1. KB5O7(OH)2·H2O [P21/c]: r2SCAN+rVV10 atomic volume 9.7 A^3/atom [experimental value: volume 10.09 Å³/atom (293 K, diffraction)]
2. D019 YAl3 [P63/mmc]: r2SCAN+D3 cell length a 6.239 Å, c-axis length 4.571 Å [experimental value: a = 6.276, c = 4.582 Å]
3. Na3RhTi2S6 [C2/m]: r2SCAN magnetic moment on the rhodium atom 0.13 μB, magnetic moment on the titanium atom 0.72 μB
4. Sc4Ni2GaGe4 [C2/m]: HSE06 (remark: doubtful: it includes the strain energy of another functional's geometry) formation energy -0.84 eV/atom
5. alpha-MoO3 [Pnma]: HSE06 (remark: it relaxed far from the starting structure) calculated band gap 3.49 eV [experimental value: band gap 3.0 eV (orthorhombic layered)]
6. Sr3CaU2N6 [C2/m]: r2SCAN convex hull distance ΔE_hull 25 meV atom⁻¹, cohesive energy Ec 5.34 eV/atom, density ρ 7.28 g/cm³, formation energy per atom including spin-orbit coupling -1.434 eV/atom
7. CaCdC4N4S4 [C2]: vdW-DF-cx calculated Eg^dir 2.896 eV
8. SrIr2Ge2 [I4/mmm]: r2SCAN DOS within ~0.4 eV of EF 0.259 states/eV per atom
9. Ti2Ga [P63/mmc]: r2SCAN+rVV10 formation energy -0.47 eV/atom [experimental value: formation enthalpy -117 kJ/mol (by high-temperature direct synthesis calorimetry)]
10. CaNi4P2 [P42/mnm]: r2SCAN (remark: metallic, and in good metals electrons carry most of the heat) bulk-to-shear modulus ratio 2.00, longitudinal elastic wave velocity (vl) 6.58 km s⁻¹, vt 3.60 km s⁻¹, Debye velocity 4.02 km s⁻¹, Debye temperature TD 512 K, minimum lattice thermal conductivity 1.4 W/(m·K)
11. CaCd2ZnSe4 [R3m]: rev-vdW-DF2 calculated band gap 0.69 eV
12. BaPbTeO6 [P312]: r2SCAN C11 175 GPa, C12 96.3 GPa, C13 47.5 GPa, C33 91.0 GPa, C44 32.1 GPa, C15 -13.4 GPa